Calculated properties

monoclinic MoMgF5 (space group P21/c, monoclinic); r2SCAN+U; mean atomic volume: 13.3 A^3/atom
monoclinic RuLi3O4 (space group P2/c, monoclinic); r2SCAN meta-GGA; net magnetic moment μ: 0.00 μB per atom
Mn2In2O7 (space group Fd-3m); HSE06 fit to orders, Monte Carlo; Curie temperature TC from exchange parameters fitted to HSE06 energies of magnetic configurations: 121 K; vs experimental value: Curie temperature 121 K (roughly, from the spontaneous magnetisation)
pyrite-type GeN2, Va_N[0] defect, N-rich; r2SCAN meta-GGA; defect formation energy: 2.24 eV